Task: estimate the DFT (r2SCAN) result for LiCa3 [Pm-3m].
Answer: electronic DOS in a window of about ±0.4 eV centered on the Fermi energy 0.941 states/eV per atom

Task: estimate the hybrid DFT (HSE06) result for Sc₃AlO₆ [No. 148].
Answer: theoretical bandgap energy 6.29 eV

Task: estimate the r2SCAN+U result for TiO [Pm-3m].
Answer: V/N 11.4 Å^3/atom
When TiO (Fm-3m) is measured, the volume is 9.11 Å³/atom (diffraction).

Task: estimate the r2SCAN, of the electrons alone result for FeZrTe [F-43m].
Answer: RI 4.314 and birefringence 0.000